Simulation summary

According to EAM (force field), PtNi5 [P4/mmm] (remark: without LO-TO splitting) has a highest-frequency Γ mode without LO–TO splitting of 306 1/cm.
According to PET-OMAD-S (machine-learned potential), MoP [P6₃/mmc] (remark: without LO-TO splitting) has a highest-frequency Γ mode without LO–TO splitting of 449 1/cm. In the lab, MoP (P-6m2) shows a highest zone-centre phonon of 409 cm⁻¹ (single crystal, Raman at room temperature).
At the r²SCAN+D4 level, Na6OSe2 [P-3m1] (remark: without LO-TO splitting) shows a highest-frequency Γ mode without LO–TO splitting of 404 1/cm.